DFT results

| crystal | symmetry | method | CT energy (filled bands → 4f) [eV] | lanthanide valence in the Hubbard-I approximation |
|---|---|---|---|---|
| rhombohedral Sr2EuSbO6 | R-3, #148 | the Hubbard-I limit (on PBEsol, with multiplets scaled to measurement) | 3.3 | 3 |
| EuPO4 | I41/amd | the Hubbard-I limit (on PBEsol, with multiplets scaled to measurement) | 3.4 | 3 |
| tetragonal YbPO4 | I4_1/a, #88 | the Hubbard-I limit (on PBEsol, with multiplets scaled to measurement) | 3.7 | 3 |